{"compound": "GeS", "space_group": "Ama2", "measured": "GeS (Pnma): band gap = 1.7 eV (approximate value)", "method": "DD-r2SCANH with spin-orbit coupling", "calculated bandgap energy [eV]": 0.89}
{"compound": "alpha-dicesium molybdate", "space_group": "Pnma, No. 62", "method": "HSE", "calculated bandgap energy [eV]": 6.18}
{"compound": "HfZr2Ag", "space_group": "P4/mmm", "method": "GGA-PBEsol", "calculated bandgap energy [eV]": 0.00}
{"compound": "Cu₃NiCl₈", "space_group": "C2/m, No. 12", "method": "r2SCAN+U+rVV10", "calculated bandgap energy [eV]": 0.88}
{"compound": "GaV4S8", "space_group": "F-43m", "measured": "band gap = 0.26 eV (cubic lacunar spinel, single crystal, 300 K, infrared reflectivity)", "method": "HSE", "calculated bandgap energy [eV]": 0.26}
{"compound": "GaPaSe₄", "space_group": "C2/m, No. 12", "method": "r²SCAN", "calculated bandgap energy [eV]": 1.49}
{"compound": "CsBe₄P₃", "space_group": "P4/mmm, No. 123", "system": "uniaxial strain ∥ [100]: +2%, transverse dimensions constant", "method": "DD-r2SCANH", "calculated bandgap energy [eV]": 1.65}
{"compound": "AcRuIrGe₂", "space_group": "I4̄m2, No. 119", "method": "r²SCAN", "calculated bandgap energy [eV]": 0.00}